Computed values

Within DFT (PBE), MgAgAs-type ErPdSb is found to have a polycrystalline shear modulus G of 44.7 GPa, an isotropic Young's modulus of 115 GPa, an aggregate Poisson's ratio of 0.289, a single-crystal elastic constant C11 of 143 GPa, a single-crystal elastic constant C12 of 65.0 GPa and a single-crystal elastic constant C13 of 65.0 GPa. Measurements on it find a Young's modulus of 123 GPa (half-Heusler, polycrystal, spark plasma sintered, PEM).
Lu3BiSb2 [P-3m1] was studied in r2SCAN meta-GGA, where its E_form equals -1.11 eV atom⁻¹.
Within HSE06 hybrid DFT, the (110) surface of Pb2HgF6 [Immm] (10.0 Å thick layer) is found to have a calculated band-gap energy of 4.47 eV.
MnAuSn [F-43m] was studied in r2SCAN meta-GGA, where its shear modulus equals 28.1 GPa, its Young's modulus E equals 76.4 GPa, its Poisson's ratio (μ) equals 0.36, its mass per unit volume equals 9.64 g/cc, its bulk modulus of elasticity equals 90.6 GPa and its universal anisotropy index A^U equals 0.72.
Nb5Ga3 [I4/mcm] was studied in r²SCAN+D3, where its E_form equals -0.42 eV atom⁻¹. As measured, it has a formation enthalpy of -212 kJ/mol (by direct synthesis calorimetry).
Within r2SCAN meta-GGA, FePt5As [P4/mmm] is found to have an elastic stiffness constant C11 of 298 GPa, an elastic stiffness constant C12 of 186 GPa, an elastic stiffness constant C13 of 180 GPa, an elastic stiffness constant C33 of 274 GPa, an elastic stiffness constant C44 of 81.9 GPa and an elastic stiffness constant C66 of 118 GPa.
Ga3P2Sb [P-4m2] was studied in DFT (PBEsol), where its lowest optical phonon frequency at Γ (imaginary shown as negative) equals 40.49 1/cm.
AuAgSn4 [C2/m] was studied in DFT (PBEsol) (remark: doubtful), where its DOS within ~0.4 eV of E_F equals 0.392 states/eV per atom and its ΔE relative to Imma equals -2.69 meV per atom.
Within r2SCAN meta-GGA, Sr3WO6 [P21/c] is found to have a main component V_zz of the EFG tensor at W of 4.74 ×10²¹ V/m² and an asymmetry parameter η of the W EFG tensor of 0.75.
The (102) surface of MgGa2SiN4 [I-42m] was studied in r2SCAN meta-GGA, where its VBM depth below vacuum equals 5.28 eV.
Within r2SCAN meta-GGA, MnPd6Au2 [C2/m] is found to have a cell volume per atom of 15.5 Å3/atom.
Within r2SCAN meta-GGA, Ag2CdSiS4 [I-42m] is found to have a centre wavenumber of the strongest Raman band of 388 1/cm, an integrated intensity of the strongest Raman line as a percentage of the total of 22, a scattering efficiency per unit path length and solid angle of the strongest Raman peak of 650 ×10⁻⁹ per cm per sr, a differential Raman cross section per unit volume summed over all lines of 3000 ×10⁻⁹ per cm per sr and an average electronic contribution to the dielectric constant of 5.86.